First-principles data

We ran DFT-PBEsol on wurtzite GeC (at p = 4.5 GPa) and found that its change in volume is -2.213 %.

We ran Boltzmann equation in r2SCAN on CaIrO3-type MgGeO₃ and found that its mean lattice thermal conductivity at 300 K by the Boltzmann equation in r2SCAN is 6.00 W/(m K).

When Tl₂O (P-3m1) is calculated with a calculation of effective masses (r2SCAN on HSE06+D3's structure, without spin-orbit coupling), the mean hole mass is 0.23 mₑ, the density-of-states mass of the electrons is 0.80 mₑ, the electron mass in the lightest direction is 0.18 mₑ, the electron mass in the heaviest direction is 0.27 mₑ, the electrons' distance to the next band at their edge is 3.21 eV and the density-of-states mass of the holes is 1.77 mₑ.

We ran DFT-PBEsol on Cd₄Te₃Se (Cm) and found that its formation energy is -0.41 eV per atom.

We ran DFT (r2SCAN) on CaSc3SbTe4 (P21/m) and found that its formation energy is -1.47 eV per atom.

We ran r2SCAN+rVV10 on Rb₂CaBeF₆ (Fm-3m) and found that its density is 4.16 g/cm³, its energy above competing phases is 155 meV/atom and its cohesive energy is 4.79 eV/atom.

When cubic perovskite LiBaF₃ is calculated with the Bethe-Salpeter equation (on r2SCAN's bands), the binding energy of the lowest singlet exciton by the Bethe-Salpeter equation is 1.050 eV, the height of the first bright exciton above the lowest singlet is 636 meV and the height of the lowest singlet exciton above the lowest triplet is 46.7 meV.

When YAuSi (P6₃/mmc) is calculated with DFT (r2SCAN), the density is 8.40 g/cm³, the cohesive energy is 4.99 eV/atom and the states at Fermi level is 0.44 per eV per atom.

We ran DFT-PBEsol on cubic CaF₂ (remark: doubtful) and found that its volume is 13.3 Å³ per atom. Experimentally, CaF2 (Fm-3m) has a volume of 13.58 Å³/atom (diffraction).

When Li₃AuSe₂ (P4₂/mcm) is calculated with hybrid DFT (HSE06), the calculated band gap is 2.93 eV.

When Nb4IrB4 (C2/m) is calculated with DFT-PBE, the magnetic moment is 0.00 μB per atom.

We ran DFT (r2SCAN) on HfVCSi (P4/mmm) and found that its density of states within about 0.2 eV of the Fermi level is 0.646 states/eV per atom and its mean Fermi velocity is 3.212 10⁵ m/s.

We ran DFT (r2SCAN) on BiTaO₄ (C2/c) and found that its formation energy is -2.39 eV per atom.

We ran HSEsol on Cs₃Li₃TeSe₂ (Pmmn) and found that its calculated least direct gap is 3.13 eV, its calculated band gap with spin-orbit coupling is 2.92 eV, its density is 4.33 g/cm³ and its energy above competing phases is 12 meV/atom.

We ran PBE+D3(BJ) on a two-dimensional crystal of VS₂ (bilayer, one layer rotated by 180°, S directly above V) and found that its density of states within about 0.2 eV of the Fermi level is 0.379 states/eV per atom, its spin polarisation near the Fermi level is -21.05 %, its largest spin moment on one atom is 0.809 μB and its binding energy of the two layers is 0.544 J/m².

When Ba₆CdSn₃Nb₂O₁₈ (I4/m) (carriers: holes) is calculated with HSE06 with spin-orbit coupling where it matters, averaged at 300 K, the mean hole mass in HSE06 is 0.69 mₑ.